Calculated properties

crystal  space group  system  observed  theory  remark  computed VBM–CBM gap [eV]
RhSc3Na3O8  R-3m  -  -  HSE06  -  1.72
HgP4  P-3m1  -  -  r2SCAN+D4  -  0.62
Cs2AgCeI6  Fm-3m  -  -  HSE06  -  3.80
MgTiRuIr  F-43m  +1% biaxial strain in the (111) plane  -  OFR2  -  0.00
Y3SnS6  Cmc21  -  -  r2SCAN  -  0.00
ZnNi4Y  F-43m  -  -  r2SCAN  -  0.00
In5Ga2P3As4  R3m  -  -  r2SCAN50  -  2.78
CdRb6Br8  Fm-3m  -  -  HSE06  -  4.61
OsRu3Ba4O12  R-3m  -  -  HSE06  -  1.30
WRh5  Amm2  -  -  r2SCAN  -  0.00
cubic strontium titanium trioxide  -  -  band gap = 3.2 eV (298 K)  evGW@r2SCAN  -  4.30
zirconium trisulphide  P21/m  +4.5% shear deformation between [001] and [010]  unstrained ZrS3 (monoclinic, P21/m): optical gap = 2.17 eV (single crystal, optical transmission)  SCAN+rVV10  -  1.44
SnAgBaNaTe3S  P1  -  -  LDA  -  0.83
Ca2Ge0.875Si0.125O4  Pnma  random substitutional alloy  -  HSE06  -  5.47
Ta2TiC3  Immm  -  -  HSE06  -  0.00
AgBaPoF  P4/nmm  -  -  G0W0 with spin-orbit coupling  -  1.38
IrFe3Ti4  P4/mmm  -  -  BEEF-vdW  -  0.00
AlInCuLiTe4  I-4  uniaxially strained by +3% along [110], zero transverse strain  -  HSE06  -  1.96
TiNi3Se2S2  Cmm2  -  -  HSE06  -  1.13
TiGd4O4Se4  C2/m  -  band gap = 0.38 eV (polycrystal, transport gap)  HSE06  -  1.31
RuMnSe2  P-4m2  -  -  r2SCAN+rVV10  -  0.00
Ga2Au2MgSc  P-3m1  -  -  r2SCAN  -  0.00
calcium titanium sulfide  P1  -  -  HSE06  -  1.74
BeGeSi29N40  P1  -  -  HSE06  -  4.43
ZnRh5  -  film, in (101) orientation,, approximately 10 Å thick, {331} in cubic notation  -  LDA  -  0.00
La3Tl2Al  C2/m  -  -  HSE03  -  0.00
chalcopyrite LiInTe2  I-42d  -  band gap = 1.46 eV (chalcopyrite)  evGW0  -  2.81
Ni4MoReTi6  I4/mmm  -  -  LDA (VWN)  -  0.00
HfAuAg  I4mm  -  -  HSE06  -  0.00
W2FeYO8  P-1  -  -  HSE06  -  0.84
CdMn3N  Pm-3m  -  -  HSE06  not the ground state  0.00
NbPd2  I4/mmm  -  -  HSE06  -  0.00